compound; space group; system; theory; remark; result; experiment
rutile germanium oxide; P4₂/mnm; (001) in-plane biaxial strain of -0.75%; PET-OMat-S+D3(BJ) (machine-learned potential); -; mean atomic volume 9.5 A^3/atom; unstrained GeO2 (P42/mnm): volume 9.20 Å³/atom (diffraction)
HgCdSe2; P3221; -; r²SCAN+rVV10; the crystal is unstable; energy release (−ΔE) on reactive uptake of O₂ 3.01 eV per molecule; -
D022 niobium trialuminide; -; P = 15 GPa; r²SCAN; doubtful; bulk resistivity at room temperature 13.8 micro-ohm cm; -
In₂AlPSb₂; I4̄m2; -; GGA-PBEsol; -; "wavenumber of the lowest-lying optical phonon at the Brillouin zone centre (negative if imaginary) 47.33 cm^-1; average κL at 300 K 14.76 W m⁻¹ K⁻¹; κL perpendicular to c at 300 K 16.84 W m⁻¹ K⁻¹; average lattice thermal conductivity of the isotopically pure crystal at 300 K 14.87 W m⁻¹ K⁻¹"; -
CsSr4Pt2Ag2; Immm; -; GGA-PBE; -; net magnetic moment μ 0.00 μB per atom; -
In₂O₂(CO₃); Cmcm; -; HSE; -; E_form -1.43 eV per atom; -
HfRhSn intermetallic; P6̄2c; -; r²SCAN; -; E_form -0.77 eV per atom; -
Sn2Ta2O7; Cc; -; HSE; -; computed energy gap 2.45 eV; -
stannous oxide (SnO); P4̄3m; -; GGA-PBE; -; computed energy gap 1.61 eV; SnO (P4/nmm): band gap 0.7 eV
BaMnO(BO₃); Pnma; -; r²SCAN+U+rVV10; -; E_form -2.72 eV per atom; -
lead carbodiimide (PbCN₂); C2/m; -; DD-RSH-CAM with spin-orbit coupling; -; computed energy gap 2.53 eV; -
strontium tetrafluoroberyllate (SrBeF₄); I4₁/a; -; r²SCAN; -; "mass per unit volume 3.90 g/cm3; energy above the convex hull of competing phases 10 meV/atom; cohesive energy of the solid 5.43 eV per atom"; -
KCuCl2; I-42m; -; r²SCAN; -; net magnetic moment μ 0.00 μB per atom; -
Pb₂Be₂MgS₅ (lead beryllium magnesium sulfide); C2/m; (100)-oriented surface, 6.4 Å thick; GGA-PBEsol; -; surface ionization energy 5.39 eV; -
KMgBe₃F₉ (potassium magnesium beryllium fluoride); P6₃; -; r²SCAN0; -; net magnetic moment μ 0.00 μB per atom; -
LiMnRhO4; Imma; -; r²SCAN; -; "mass per unit volume 5.30 g/cm3; energy above the convex hull of competing phases -42 meV/atom; cohesive energy of the solid 4.85 eV per atom"; -